DFT results

Calculations on amorphous P2O5/Y2O3-doped SiO2 (15.3 mol% P2O5 and 7.4 mol% Y2O3) with r2SCAN+rVV10 (remark: a learned potential made the glass) yield a harmonic lattice specific heat C_V at 100 K of 0.256 kJ/(kg K), a harmonic lattice specific heat C_V at 150 K of 0.391 kJ/(kg K), a harmonic lattice specific heat C_V at 200 K of 0.503 kJ/(kg K), a harmonic lattice specific heat C_V at 250 K of 0.595 kJ/(kg K), a harmonic lattice specific heat C_V at 300 K of 0.672 kJ/(kg K) and a harmonic lattice specific heat C_V at 400 K of 0.789 kJ/(kg K).
Calculations on WRhPt (Imm2) with HSE06 yield a density of electronic states g(E) within roughly 0.2 eV on either side of the Fermi level of 0.429 states/eV per atom and a Fermi velocity averaged over the Fermi surface of 7.689 10⁵ m/s.
Calculations on C14H11Cl3N4O2 (P-1) with HSE06 yield a computed minimum vertical gap between the valence and conduction bands of 4.31 eV and a computed band gap including spin-orbit coupling of 4.25 eV.
Calculations on SrSc2Pt9 (R-3m) with r2SCAN yield a ρλ figure of merit along the worst transport axis of 23.3 ×10⁻¹⁶ Ω m².
With HSE06, we obtain for Sc3Te4 (Pbam) a computed band gap of 0.0 eV.
With r2SCAN, we obtain for Rb5SbO4F2 (Amm2) a hull distance of 19 meV per atom, a cohesion energy of 3.68 eV/atom, a ρ of 3.93 g/cm^3 and an E_form (SOC) of -2.065 eV/atom.
Calculations on V3Ni12Al (P-6m2) with r2SCAN yield a bulk elastic modulus of 228 GPa.
As measured, NH4BC4N4 (I41/a) has a volume of 13.39 Å³/atom (293 K, diffraction). Calculations on NH4BC4N4 (I41/a) with r2SCAN+rVV10 yield an average volume per atom of 12 Å³ per atom.
Calculations on Y2NCl3 (Pbcn) with r2SCAN yield a hole effective mass along the c axis of 1.8 m₀, a hole mass along the b-axis of 4.1 m₀ and an a-axis hole effective mass of 4.5 m₀.
Calculations on holes in La2AgGaS5 (Cmc21) with r2SCAN + SOC (remark: The undoped crystal's own electrons and holes change the coefficient by 10 μV/K or more up to 10¹⁸ per cm³ at 900 K, and the second set's often at heavier doping and lower temperature too. Those values hang on the gap, and on giving electrons and holes the same relaxation time. r2SCAN usually makes a gap too narrow. HSE06 gives these bands a gap of 2.11 eV) yield a Seebeck coefficient at 900 K and a carrier concentration of 1e+18 cm⁻³ of 796 μV K⁻¹, a Seebeck coefficient at 900 K and a carrier concentration of 1e+19 cm⁻³ of 633 μV K⁻¹, a Seebeck coefficient at 900 K and a carrier concentration of 1e+20 cm⁻³ of 435 μV K⁻¹ and a Seebeck coefficient at 900 K and a carrier concentration of 1e+21 cm⁻³ of 239 μV K⁻¹.
Calculations on hole transport in K2NaGaAs2 (Ibam) with HSE06 + SOC yield a peak τ-scaled power factor σS²/τ at 300 K of 6.4 ×10¹⁰ W/(m K² s), a peak τ-scaled power factor σS²/τ at 600 K of 16 ×10¹⁰ W/(m K² s) and a peak τ-scaled power factor σS²/τ at 900 K of 23 ×10¹⁰ W/(m K² s).
Calculations on hole transport in In4Se3 (Pnnm) with HSE06 + SOC yield a peak τ-scaled power factor σS²/τ at 300 K of 3.3 ×10¹⁰ W/(m K² s), a peak τ-scaled power factor σS²/τ at 600 K of 6.8 ×10¹⁰ W/(m K² s) and a peak τ-scaled power factor σS²/τ at 900 K of 11 ×10¹⁰ W/(m K² s).
Calculations on Sr2MnPdO6 (R-3m) with r2SCAN+U yield a minimum Mn–O interatomic distance of 1.88 Å, a minimum Pd–O interatomic distance of 1.98 Å and a minimum Sr–O interatomic distance of 2.71 Å.
Calculations on Hf4Zr3N8 (C2/m) with HSE06 yield a computed band gap of 0.0 eV.
Calculations on MgGa2GeN4 (I-42m) with HSE06, with r2SCAN's spin-orbit correction yield a computed energy gap of the cell's light-absorbing material of 3.47 eV.
With r2SCAN, we obtain for Rb2AlO(BO3) (P-6) an average volume per atom of 18 Å³ per atom.
Calculations on Si(001) contacted by Y5Ge3 with r2SCAN yield an energy per unit interface area of 0.328 J m-2.
Calculations on Cr3(PO4)2 (P21/c) (at 300 K) with r2SCAN+U yield a lattice thermal conductivity κ_L in the a direction of 5.7 W/m·K, a κ_L,b of 5.6 W/m·K and a c-axis phonon thermal conductivity k_ph of 6.8 W/m·K.
With r2SCAN, we obtain for LiCaSn (P-6m2) a superconducting Tc (mu* = 0.10) of 0.00 K and a superconducting Tc (mu* = 0.16) of 0.00 K.
With r2SCAN+rVV10, we obtain for an YOF(0001)/BP(110) junction, coincidence cell 3 a separation work of 0.408 J m-2, a closest atomic contact across the interface of 1.48 Å and an interface dipole barrier of -1.10 eV.
Calculations on PtP2S6 (C2) (at 300 K) with r2SCAN+rVV10 yield a median group velocity of heat-carrying phonons along the direction of highest thermal conductivity of 2.9 km s⁻¹ and a median τ of heat-carrying phonons along the κ_max direction of 41 ps.
With PBEsol, we obtain for ZrSeTe (P63mc) a computed band gap of 0.0 eV.
Calculations on CaPd6Sn (P-6m2) with r2SCAN yield a d_NN(Pd–Pd) of 2.79 Å, a minimum Pd–Sn interatomic distance of 2.84 Å and a minimum Ca–Pd interatomic distance of 2.87 Å.
Calculations on BaPrAlSe4 (P21/m) with r2SCAN+rVV10 yield an n-type DOS effective mass of 0.59 m₀, an electron effective density of states (Nc) at 300 K of 1.1e+19 cm⁻³, an energy difference between the first and second conduction bands of 1.09 eV, a valence-band hole effective mass of 0.65 m₀, a valence-band density-of-states effective mass of 1.4 m₀ and a N_V (300 K) of 4e+19 cm⁻³.